First-principles data

formula	symmetry	system	method	remark	ω_max(Γ) [cm^-1]	observed
Hf1 Pt1 S6 Zr1	P3m1	-	PET-OMAD-S+D3(BJ) (machine-learned potential)	without LO-TO splitting	360	-
C₂H₆O	Pc	-	r²SCAN+rVV10	without LO-TO splitting	3310	-
Ga7 Ge5	Cm	-	PET-OMAD-S (machine-learned potential)	doubtful; without LO-TO splitting	183	-
Bi1 O6 Sb1 W1	C2	-	DFT (r2SCAN)	without LO-TO splitting	1005	-
Ag2HgCl2Br2	C2	+2.25% shear strain between [001] and [010]	DFT (PBEsol)	without LO-TO splitting	222	-
ScInSnAl	Pmmm	-	PET-MAD-S 1.6 (machine-learned potential)	without LO-TO splitting	234	-
BeSe	P42/mnm	-2% uniaxial strain along [001]	DFT (r2SCAN)	without LO-TO splitting	578	BeSe (F-43m): highest zone-centre phonon = 501 cm⁻¹ (film, Raman scattering)
hafnium indium carbide	R3̄m	-	DFT (PBEsol)	without LO-TO splitting	612	-
Cu2 Ga1 Pd1 Sc4	R3̄m	-	PET-OMAD-S (machine-learned potential)	without LO-TO splitting	237	-
SrPdIrO6	P-31c	-	DFT (r2SCAN)	without LO-TO splitting	699	-
caesium tetrafluoroberyllate	Pnma	-	DFT (r2SCAN)	without LO-TO splitting	842	-
Co1 P1 Zr1	Pnma	-	DFT (r2SCAN)	without LO-TO splitting	401	-
Li₄Al₃Ge₃O₁₂Br sodalite	-	-	DFT (r2SCAN)	without LO-TO splitting	913	-
Cr1 Ti4	I4/m	-	DFT (r2SCAN)	without LO-TO splitting	275	-
Hf2Au3Cu	P4mm	-	MACE-MPA-0 (machine-learned potential)	without LO-TO splitting	176	-
potassium silyl	P2₁/m	-	PET-OMAD-S (machine-learned potential)	without LO-TO splitting	1842	-
potassium lithium sulphate	P6₃	-	DFT (r2SCAN)	without LO-TO splitting	1199	-
RbCl2	I4/mmm	-	WC	without LO-TO splitting	361	-
In1 Ni2	Fd3̄m	at the lattice parameters of Cu₂In	DFT (PBEsol)	without LO-TO splitting	281	-
GeSnSTe	P2/m	-	PET-OMAD-S (machine-learned potential)	without LO-TO splitting	189	-
Cu2 Ge1 Hg1 Se2 Te2	Fmm2	(010) in-plane biaxial strain of +1.6%, no out-of-plane cell relaxation	DFT (PBEsol)	without LO-TO splitting	226	-
Bi2 Mg1 O6	P4₂/mnm	under biaxial strain of -0.5% in the (001) plane	DFT (PBEsol)	without LO-TO splitting	649	-
Ba1 Li2 Te2	I4/mmm	-	DFT (PBEsol)	without LO-TO splitting	349	-
I6 V1 Zr1	P3̄1m	at a pressure of 4 GPa	r²SCAN+D3(BJ)	not the ground state; without LO-TO splitting	233	-
ceria (ceric oxide)	Fm3̄m	(111) in-plane biaxial strain of +1.5%, no out-of-plane cell relaxation	optPBE-vdW	without LO-TO splitting	401	unstrained CeO2 (cubic fluorite, Fm-3m): highest zone-centre phonon = 462 cm⁻¹ (powder, Raman spectroscopy)
Cu2 S4 Zn1 Zr1	I4̄2m	-	DFT (r2SCAN)	without LO-TO splitting	370	-
Cr1 Fe1 Ir2	Pmmm	-	DFT (LDA)	without LO-TO splitting	282	-
Ta3 W1	Fm3̄m	at the lattice parameters of V₃W	DFT (LDA)	without LO-TO splitting	271	-
BaAlRuO6	P312	-	DFT (r2SCAN)	without LO-TO splitting	747	-
In2 Ni1	Fm3̄m	under biaxial strain of +1% in the (001) plane	SevenNet-l3i5 (machine-learned potential)	without LO-TO splitting	132	-
Fe3 O8 Rh1 Zn2	R3̄m	-	r²SCAN+U	without LO-TO splitting	655	-
Cl1 Cs1 K2 O1	P4/mbm	at the lattice parameters of RbK₂OCl	DFT (PBEsol)	without LO-TO splitting	265	-